Calculated properties

Within PET-OMAD-S (machine-learned potential), tetragonal TiSi2C3 in I-4m2 is found to have a frequency of the lowest Γ-point optical mode (negative values denote imaginary frequencies) of 205.4 cm⁻¹, an orientation-averaged linear thermal expansion coefficient α_L(300 K) of 2.384 ppm/°C, a thermodynamic Grüneisen parameter γ_th at 300 K of 0.599, a heat capacity at 300 K under constant pressure of 93.24 J/(mol K) and an entropy at 298.15 K of 69.42 J/(mol K). TiVH in P4/nmm (double counting: fixed, kelvin: 600) was studied in PBEsol+DMFT at 600 K with a fixed double counting, where its magnetic-ion share of the DMFT DOS at the gap edge where that share is smaller (0 if gapless or if a wide band sets the gap) equals 0.0 % and its electronic heat capacity coefficient by DMFT equals 9.3 mJ/(mol K²). Within r²SCAN, harmonic, La3YI2O12Cl2 in P21212 (element: I) is found to have an edge wavenumber ratio ν_high/ν_low for the first gap in the r2SCAN lattice vibration spectrum (1 in the absence of a gap) of 1.1, a zero-point energy (r2SCAN) of 61.7 meV per atom, a r2SCAN vibrational entropy at 298 K of 450 J/(mol K), an I phonon band center from r2SCAN of 280 cm⁻¹, an I-sublattice mean force constant at the r2SCAN level of 886 N/m and a r2SCAN rms vibrational amplitude of I per Cartesian direction at 0 K of 0.0289 Å. Within PET-OMAD-S (machine-learned potential), cubic Laves phase Al2Sc is found to have a frequency of the lowest Γ-point optical mode (negative values denote imaginary frequencies) of 123.4 cm⁻¹, an orientation-averaged linear thermal expansion coefficient α_L(300 K) of 10.01 ppm/°C, a thermodynamic Grüneisen parameter γ_th at 300 K of 1.144, a heat capacity at 300 K under constant pressure of 68.25 J/(mol K) and an entropy at 298.15 K of 78.57 J/(mol K). Within DFT (PBEsol), hexagonal trilithium antimonide (Li3Sb) is found to have an orientation-averaged linear thermal expansion coefficient α_L(300 K) of 17.91 ppm/°C, a CTE perpendicular to c at 300 K of 20.96 ppm/°C, a c-axis coefficient of thermal expansion (CTE) at 300 K of 11.80 ppm/°C, a thermodynamic Grüneisen parameter γ_th at 300 K of 0.844, a heat capacity at 300 K under constant pressure of 89.04 J/(mol K) and an entropy at 298.15 K of 111.08 J/(mol K). trigonal CoLaBr in P-3m1 (double counting: following, kelvin: 600) was studied in PBEsol+DMFT at 600 K, where its magnetic-ion share of the DMFT DOS at the gap edge where that share is smaller (0 if gapless or if a wide band sets the gap) equals 0.0 % and its electronic heat capacity coefficient by DMFT equals 14.1 mJ/(mol K²). Within PBEsol, quasi-harmonic to first order, at constant pressure, with the electrons' part, if any, hexagonal PdLaSb in P6_3mc is found to have a heat capacity at constant pressure at 300 K by PBEsol of 74.1 J/(mol K). tetragonal V2NbP in P4_2/mmc was studied in a learned potential, quasi-harmonic to first order, at constant pressure, on a structure that the potential relaxed and DFT didn't, where its constant-pressure heat capacity at 300 K from a machine-learning potential equals 91.2 J/(mol K). AgPd3O3 in Pmm2 was studied in a learned potential, harmonic, on a structure that the potential relaxed and DFT didn't, where its upper-to-lower edge frequency ratio of the lowest phonon band gap (machine-learning potential, 1 if no gap) equals 1.25, its ZPE (MLIP) equals 57.2 meV per atom and its harmonic lattice entropy at 298 K from ML force field phonons equals 172.9 J/(mol K). Within PBEsol, quasi-harmonic to first order, at constant pressure, with the electrons' part, if any, matlockite-type barium fluoride iodide (BaIF) is found to have a heat capacity at constant pressure at 300 K by PBEsol of 75.0 J/(mol K). rutile nickelous fluoride (NiF2) was studied in PBEsol, harmonic, where its ratio of upper to lower edge frequency of the lowest phonon band gap (PBEsol, 1 if no gap) equals 1, its zero-point vibrational energy calculated with PBEsol equals 52.4 meV per atom and its phonon entropy at 298 K calculated with the PBEsol functional equals 66.3 J/(mol K). When it is measured, the standard entropy is 74 J/(mol K) (tetragonal, 298 K). Within r²SCAN, quasi-harmonic to first order, at constant pressure, with the electrons' part, if any, cubic IrBaNaH6 in F-43m is found to have a r2SCAN-calculated heat capacity Cp at 300 K of 120.6 J/(mol K). rhombohedral AlGa3Sb4 in R3m was studied in DFT (PBEsol), where its frequency of the lowest Γ-point optical mode (negative values denote imaginary frequencies) equals 38.16 cm⁻¹, its orientation-averaged linear thermal expansion coefficient α_L(300 K) equals 6.077 ppm/°C, its CTE perpendicular to c at 300 K equals 5.952 ppm/°C, its c-axis coefficient of thermal expansion (CTE) at 300 K equals 6.329 ppm/°C, its thermodynamic Grüneisen parameter γ_th at 300 K equals 0.703 and its heat capacity at 300 K under constant pressure equals 189.04 J/(mol K). Within a learned potential, harmonic, at constant volume, on a structure that the potential relaxed and DFT didn't, LiBF4 in I41/a is found to have a harmonic phonon heat capacity at 298 K calculated with a machine-learned potential of 100.8 J/(mol K). Within PET-OMAD-S (machine-learned potential), stishovite (silicon(IV) oxide) (SiO2) in P4_2/mnm is found to have an orientation-averaged linear thermal expansion coefficient α_L(300 K) of 4.575 ppm/°C, a thermodynamic Grüneisen parameter γ_th at 300 K of 1.263, a heat capacity at 300 K under constant pressure of 42.84 J/(mol K) and an entropy at 298.15 K of 25.308 J/(mol K). When it is measured, the linear thermal expansion coefficient is 7.8 10⁻⁶/K (stishovite, along a, 300 K), the Grüneisen parameter is 1.35 (stishovite, 298 K), the heat capacity is 42.2 J/(mol K) (stishovite, 298 K, assessed from experimental data) and the standard entropy is 24 J/(mol K) (polycrystal, 298.15 K, thermal relaxation calorimetry). antifluorite dirhodium phosphide (Rh2P) was studied in PBEsol, quasi-harmonic to first order, at constant pressure, with the electrons' part, if any, where its heat capacity at constant pressure at 300 K by PBEsol equals 68.1 J/(mol K).